compound	symmetry	system	method	remark	result	measured
CdZn<sub>2</sub>S<sub>3</sub>	#119	-	Stillinger-Weber (force field)	-	compression modulus 75 GPa	-
Zr4PtCu	P4/mmm	-	HSE06 hybrid DFT	-	calculated E<sub>g</sub> 0.00 eV	-
ferrous sulfide	#67	-	r2SCAN+rVV10	-	average vibrational frequency of the iron atoms 198 cm-1; average vibrational frequency of the sulfur atoms 263 cm-1	-
FePt12In3	P4/mmm	neutral In-on-Pt antisite (site 5 of 5), 32-atom cell	N12	-	DOS within ~0.4 eV of E<sub>F</sub> 0.644 states/eV per atom; spin polarisation in the vicinity of the Fermi level -10.13 %; total spin moment per cell 9.341 Bohr magnetons; maximum local spin moment 3.151 Bohr magnetons	-
SrLaAgAl	#216	in the SrLaAgSn lattice	LAK	-	DOS within ~0.2 eV of E<sub>F</sub> 0.727 states/eV per atom; mean Fermi speed 3.850 10⁵ m/s	-
K4Pu3TiTe8	R-3m	-	r2SCAN+rVV10	-	V<sub>zz</sub>(Ti) 6.67 ×10²¹ V/m²; (V<sub>xx</sub> − V<sub>yy</sub>)/V<sub>zz</sub> at the Ti site 0.04; absolute value of eQV_zz/h at the titanium nucleus 39.8 MHz; frequency of the uppermost Ti NQR line 8.53 MHz	-
aluminium tantalate	#65	-	r2SCAN meta-GGA	-	volume per atom 10.3 Å3/atom	AlTaO4 (C2/m): volume 11.73 Å³/atom (diffraction)
RuP3O9	P-1	-	r2SCAN meta-GGA	-	Ru 4d orbital occupancy per atom 6.2; Ru 4d-band center vs. VBM (occupied states) -2.24 eV; P 3p orbital occupancy per atom 1.0; P 3p-band center vs. VBM (occupied states) -7.77 eV; O 2p orbital occupancy per atom 4.7; O 2p-band center vs. VBM (occupied states) -5.47 eV	-
Cs<sub>2</sub>Pd<sub>3</sub>Se<sub>4</sub>	#69	holes	HSE06 with spin–orbit coupling	-	600 K Seebeck coefficient when doped to 1e+18 carriers per cubic centimeter 697 uV/K; 600 K Seebeck coefficient when doped to 1e+19 carriers per cubic centimeter 498 uV/K; 600 K Seebeck coefficient when doped to 1e+20 carriers per cubic centimeter 301 uV/K; 600 K Seebeck coefficient when doped to 1e+21 carriers per cubic centimeter 112 uV/K	-
HAsTeO5	P21/c	-	r2SCAN+rVV10 shifted to the HSE06 gap	-	static index of refraction (electronic only) 1.94; optical dielectric constant 3.77; refractive index n (λ = 589 nm) 1.99; long-wavelength birefringence 0.165; Δn(589 nm) 0.190; reciprocal dispersive power 30	-
Mg<sub>3</sub>AsN	#74	-	r2SCAN meta-GGA	-	volume per atom 14.9 Å3/atom	-
Ni<sub>3</sub>Rh<sub>3</sub>Pt	#148	-	r2SCAN meta-GGA	-	nickel 3d density of states at the Fermi energy per eV per nickel atom 1.11; rhodium 4d density of states at the Fermi energy per eV per rhodium atom 1.17; platinum 5d density of states at the Fermi energy per eV per platinum atom 0.69	-
MgCdSi<sub>2</sub>P<sub>4</sub>	#82	holes	r2SCAN with spin–orbit coupling	-	300 K Seebeck coefficient when doped to 1e+18 carriers per cubic centimeter 534 uV/K; 300 K Seebeck coefficient when doped to 1e+19 carriers per cubic centimeter 354 uV/K; 300 K Seebeck coefficient when doped to 1e+20 carriers per cubic centimeter 231 uV/K; 300 K Seebeck coefficient when doped to 1e+21 carriers per cubic centimeter 115 uV/K	-
Ba<sub>2</sub>SnSe<sub>2</sub>S<sub>2</sub>	#11	at 300 kelvin	r2SCAN+rVV10	-	lattice thermal conductivity 0.71 W m-1 K-1; isotopically pure lattice thermal conductivity 0.71 W m-1 K-1; lattice thermal conductivity at a grain size of 100 nm 0.58 W m-1 K-1; lattice thermal diffusivity (D<sub>lat</sub>) 0.55 mm²/s; isochoric volumetric heat capacity 1.28 MJ/(m³ K); specific-heat-weighted anharmonic phonon linewidth in percent of frequency 4.9	-
La<sub>2</sub>MgCrO<sub>6</sub>	#2	-	r2SCAN meta-GGA	the magnetic order is undecided	magnetic moment per atom 0.20 Bohr magnetons per atom	-
VMo<sub>4</sub>Ir<sub>5</sub>	#123	-	r2SCAN meta-GGA	-	interband contribution to ε<sub>2</sub> at 0.5 eV 44; interband contribution to ε<sub>2</sub> at 0.75 eV 37; interband contribution to ε<sub>2</sub> at 1 eV 41; interband contribution to ε<sub>2</sub> at 1.25 eV 36; interband contribution to ε<sub>2</sub> at 1.5 eV 36; interband contribution to ε<sub>2</sub> at 2 eV 34	-